Calculated properties

Compound; Symmetry; Case; measured; Functional; Remark; Highest zone-center phonon frequency [cm⁻¹]
Ir2MoZn; P4/mmm; -; -; r2SCAN meta-GGA; without LO-TO splitting; 240
Al3Li2Sr; P6/mmm; -; -; DFT (PBEsol); without LO-TO splitting; 448
MgPb4Se5; R3m; -; -; r2SCAN meta-GGA; without LO-TO splitting; 296
Ge2La2Lu2O; I4/mmm; -; -; DFT (PBEsol); without LO-TO splitting; 433
EuRu2Si2; I4/mmm; -; -; r2SCAN meta-GGA; without LO-TO splitting; 397
F6Mg2Sn; P-31m; -; -; r2SCAN meta-GGA; without LO-TO splitting; 455
Cu2MgSiSSe3; Cm; -; -; PET-OMat-S (machine-learned potential); without LO-TO splitting; 442
O5Sb2Sr2; C2/m; -; -; DFT-LDA; "doubtful: it relaxed to a cell whose proportions differ from the given one's by over 8%; without LO-TO splitting"; 572
CsCl-type BaTe; -; -; -; r2SCAN+rVV10; without LO-TO splitting; 74
GdYIr3Ga; R3m; -; -; PET-OMat-S (machine-learned potential); without LO-TO splitting; 263
Co4CuNi3; P2/m; -; -; MACE-MPA-0 (machine-learned potential); without LO-TO splitting; 275
IrPtCu; P4/nmm; -; -; HSE06 hybrid DFT; without LO-TO splitting; 230
Pd2Cu; I4/mmm; -; -; r2SCAN meta-GGA; without LO-TO splitting; 220
FNdTe; P4/nmm; -; -; r2SCAN meta-GGA; without LO-TO splitting; 274
Co2Rh; Fd-3m; -; -; MACE-MPA-0 (machine-learned potential); without LO-TO splitting; 311
stannite Cu2HgSnTe4; -; +0.75% (001) biaxial strain; -; r2SCAN meta-GGA; without LO-TO splitting; 185
chalcopyrite N2SnZn; -; +1% (001) biaxial strain; -; HSE06 hybrid DFT; without LO-TO splitting; 679
FLiPbTe; P4/nmm; under 6 GPa; -; DFT (PBEsol); without LO-TO splitting; 422
ordered Si0.5Ge0.5O2; P1; -0.5% (100) biaxial strain; -; r2SCAN meta-GGA; without LO-TO splitting; 1118
Au2CaSn2Y; P-3m1; -; -; DFT (PBEsol); without LO-TO splitting; 201
B3F12La; P63/m; -; -; r2SCAN meta-GGA; without LO-TO splitting; 1328
Al2Na2S3Te; C2; -; -; r2SCAN+rVV10; without LO-TO splitting; 448
HfO4Sn; I41/a; -; -; r2SCAN meta-GGA; "has imaginary modes; without LO-TO splitting"; 737
Nb3Ta2Ti; P4/mmm; +3% axial strain along [110] at fixed cross-section; -; CHGNet 0.3.0 (machine-learned potential); without LO-TO splitting; 142
CdI2-type Te2Ti; -; [1-100] axis strained uniaxially by +1%; -; r2SCAN+D3(BJ); without LO-TO splitting; 272
B6NP3Sb2; P3m1; -; -; MACE-MPA-0 (machine-learned potential); without LO-TO splitting; 955
BN; F-43m; -; highest zone-centre phonon 1056 cm⁻¹ (zinc blende (cubic), Raman scattering); rVV10; without LO-TO splitting; 1001
KNdO8W2; C2/m; -; -; r2SCAN meta-GGA; without LO-TO splitting; 930
Cu2MgSe3SnTe; Cm; -; -; DFT (PBEsol); without LO-TO splitting; 287
ZnSc2GeO6; R3; -; -; r2SCAN meta-GGA; without LO-TO splitting; 671
NbPZr; Pnma; -; -; r2SCAN meta-GGA; without LO-TO splitting; 386
Cs2NaCo(CN)6; P21/c; -; -; r2SCAN meta-GGA; without LO-TO splitting; 2215